First-principles data

Task: estimate the r2SCAN+rVV10 result for LiSiSe [P-3m1].
Answer: magnetic moment per atom 0.00 μB/atom

Task: estimate the GW (G0W0@r2SCAN) result for chalcopyrite CuGaS2 [I-42d].
Answer: computed E_g 1.67 eV
Experimentally, CuGaS2 (I-42d) has a band gap of 2.33 eV.

Task: estimate the DFT (PBEsol) result for Ba2CdWO6 [I4/m].
Answer: atomic volume 14.4 A^3/atom

Task: estimate the r2SCAN meta-GGA result for HfAuZn [P6_3/mmc].
Answer: D(E_F) 0.51 per eV per atom

Task: estimate the r2SCAN+rVV10 result for Os(0001) on ZrO2(001) (tetragonal zirconia structure) (remark: this method failed a lab check: a work of adhesion's change between two substrates).
Answer: work of separation (WoS) 1.54 J m⁻², adhesion energy W_ad (capped at twice the metal's surface energy) 1.54 J m⁻² and Young–Dupré contact angle 125 °

Task: estimate the r2SCAN meta-GGA result for SrLaPt8B2 [P6/mmm].
Answer: Pt–B nearest-neighbor distance 2.20 Å, d_NN(Pt–Pt) 2.77 Å, La–Pt nearest-neighbor distance 3.15 Å and Sr–Pt nearest-neighbor distance 3.19 Å

Q: What does RS-DDH give for ScBa2TaO6 [Amm2]?
A: The computed E_g is 3.33 eV.
Experimentally, ScBa2TaO6 (Fm-3m) has a band gap of 4.66 eV (powder, diffuse reflectance).

Q: What does HSE06 hybrid DFT give for NaAgCdGeSe4 [I-4] (uniaxial [100] strain of +1%)?
A: The atomic volume is 27.8 A^3/atom.

Q: What does r2SCAN+rVV10 give for NbPtTe5 [Cmcm]?
A: The Re ε_r at 633 nm wavelength is 5.4 and the ε_2 at 633 nm is 13.

Q: What does r2SCAN+rVV10 shifted to the HSE06 gap give for Ba4CaS5 [R-3m]?
A: The n_∞ is 2.12, the electronic part of the relative permittivity (ε_el) is 4.48, the n(589 nm) is 2.21, the long-wavelength birefringence is 0.006, the optical birefringence at 589 nm is 0.009 and the constringence is 15.

Task: estimate the r2SCAN+rVV10 result for NdTe3 (neodymium tritelluride) [Cmcm].
Answer: hyperbolic bandwidth 1.89 eV and mean imaginary dielectric constant ε₂ due to interband transitions at wavelengths of 800 to 2500 nm 16

Task: estimate the MACE-MPA-0 (machine-learned potential) result for substitutional In on the Mg site in alpha-magnesium sesquicarbide (1 out of 16).
Answer: substitutional energy 2.03 eV